At the SCAN level, GeSiC2 [R3m] (+2.4% biaxial strain in the (0001) plane, other dimensions held) shows a mean electron effective mass of 0.33 m_e.
At the r2SCAN level, Pd$_{6}$Bi$_{2}$As [P$\bar{6}$2m] shows a formation energy of -0.3 eV/atom.
According to r2SCAN, D022 TiAl$_{3}$ (+1.6% uniaxial strain along [001]) has a lowest optical phonon at the zone centre (negative if imaginary) of 199.3 cm⁻¹.
At the r2SCAN level, Zr2TaTiSi4 [Pm] (1 + 1 superlattice) shows a calculated band gap of 0.0 eV.
According to PBEsol, FrUTaO$_{6}$ [P2$_{1}$/m] has a volume of 17 Å³/atom.
At the r2SCAN+rVV10 level, ZrIBr [P$\bar{3}$m1] shows a calculated band gap of 0.5 eV.
According to PBEsol, zincblende InP [F$\bar{4}$3m] (-1% biaxial strain in the (111) plane) (remark: without LO-TO splitting) has a highest zone-center phonon frequency of 302 cm-1. In experiments on unstrained InP (zincblende, F-43m), the highest zone-centre phonon is 308.2 cm⁻¹ (4.2 K, quoted from earlier work).
According to r2SCAN, CuInTiO$_{4}$ [R3m] has a net magnetic moment of 0.0 μB/atom.